DFT results

With DFT (r2SCAN), we obtain for a vacancy of Ga next to interstitial H in zinc-blende GaAs (space group F-43m) (remark: v_Ga–H_i can rearrange into a lower defect) a (−/2−) thermodynamic transition level above the valence band edge of 0.32 eV.
With r²SCAN+rVV10, we obtain for C6H10O3 (space group P32) an electron effective mass in the ab plane of 6.0 m_e and an effective electron mass in the c direction of 3.8 m_e.
Calculations on Sc6Ni5Ir (space group Cmmm, #65) with DFT (r2SCAN) yield an optical dielectric constant (real part, 633 nm) of -1.5 and an imaginary part of the dielectric function at 633 nm of 7.0.
Calculations on NbNiAl (space group Amm2, #38) with DFT (r2SCAN) yield an incompressibility of 178 GPa.
Calculations on Nb2Rh2In (space group P4/mbm) with DFT (r2SCAN) yield an incompressibility of 193 GPa.
Calculations on Sr2YAlCr2O7 (space group Ima2) with r²SCAN+U yield a formation energy relative to the convex hull of 50 meV atom⁻¹ and a mass density of 4.95 g/cm³.
Calculations on GeAs2 (space group Pbam) with hybrid DFT (HSE06) yield a calculated smallest direct band-gap energy E_g,dir of 1.33 eV and a calculated band gap with SOC of 1.25 eV. Measurements on it find a band gap of 1.06 eV (orthorhombic GeAs2 type) and a band gap of 1.06 eV.
Calculations on CoZnGa (space group P4/nmm) with DFT (r2SCAN) yield a heat of formation of -0.03 eV per atom.
Calculations on Sc6Ni16Si7 (space group Fm-3m, #225) with DFT (r2SCAN) yield a heat of formation of -0.77 eV per atom.
Calculations on Sr5FeMo4O15 (space group P1, #1) with r²SCAN+U yield an average Bader volume of Sr of 16.0 Å3, an average Bader volume of Fe of 7.4 Å3, an average Bader volume of Mo of 9.8 Å3 and an average Bader volume of O of 12.7 Å3.
Calculations on the (110) TiRh2Al3 surface (space group P4/mmm, #123) (6.2 Å film) with SOGGA (remark: doubtful: it includes the strain energy of another functional's geometry) yield a specific surface energy of 2.18 J m⁻².
With DFT (r2SCAN), we obtain for Ti2RuS4 (space group C2/m, #12) a D(E_F) of 0.54 per eV per atom.
Calculations on α-SrGe(PO4)2 with DFT (r2SCAN) yield a one-dimensional r.m.s. amplitude of vibration of strontium atoms at 298 K of 0.092 Å, a one-dimensional r.m.s. amplitude of vibration of germanium atoms at 298 K of 0.063 Å, a one-dimensional r.m.s. amplitude of vibration of phosphorus atoms at 298 K of 0.064 Å and a one-dimensional r.m.s. amplitude of vibration of oxygen atoms at 298 K of 0.087 Å.
Calculations on Y3C4 (space group P4/mnc, #128) (at 300 K) with DFT (r2SCAN) yield a cubic-to-harmonic force ratio in percent at classical thermal displacements of 16, a four-phonon scattering as a percentage of all scattering of heat-carrying phonons of 9 and a 100 × κ_C/(κ_P + κ_C) of 14.
Calculations on Ag(AsF6)2 (space group P-1, #2) with hybrid DFT (HSE06) yield a calculated smallest direct band-gap energy E_g,dir of 2.99 eV.
Calculations on La6BiSb2Se3 (space group C2/m) with r²SCAN+rVV10 yield a heat of formation of -1.86 eV per atom.
With r²SCAN + spin-orbit coupling, we obtain for conduction electrons in BaTe2O6 (space group Cmcm, #63) a thermopower S with 1e+18 carriers/cm³ at 600 K of -608 uV/K, a thermopower S with 1e+19 carriers/cm³ at 600 K of -410 uV/K, a thermopower S with 1e+20 carriers/cm³ at 600 K of -220 uV/K and a thermopower S with 1e+21 carriers/cm³ at 600 K of -72 uV/K.
With hybrid DFT (HSE06), we obtain for Sc6CuAuAl4 (space group I4/mmm, #139) a heat of formation of -0.53 eV per atom.
Calculations on the neutral selenium vacancy in HgCd3Se4 (space group P-43m, #215) (Se-rich) with r²SCAN+rVV10 yield a formation energy before geometry optimization of 2.86 eV and a Δμ_tot of 0.0 μB.
Calculations on PtIn7 (space group Fm-3m, #225) with MACE-MPA-0 (machine-learned potential) yield an average volume per atom of 24.4 Å³ per atom.
Calculations on LaPd4In3 (space group R-3m, #166) with DFT (r2SCAN) yield a shear modulus G of 27.3 GPa, an elastic modulus (E) of 74.8 GPa, a ν of 0.37, a mass density of 9.36 g/cm³, a B of 93.1 GPa and an elastic anisotropy (universal index) of 0.35.
With DFT (r2SCAN), we obtain for CaAg(SO4)2 (space group P-1, #2) a formation energy relative to the convex hull of 36 meV atom⁻¹, a cohesive energy of 4.46 eV per atom and a mass density of 3.56 g/cm³.
With r²SCAN+rVV10, we obtain for MgIn2Se2S2 (space group P2/m, #10) a shear modulus G of 37 GPa and an elastic modulus (E) of 90 GPa.
Calculations on Sr2MgZnBi4 (space group I-4m2, #119) with r²SCAN+rVV10 yield a colour parameter L* of 67, a color coordinate a* of -2, a CIELAB b* of -13 and a chroma C* of 13.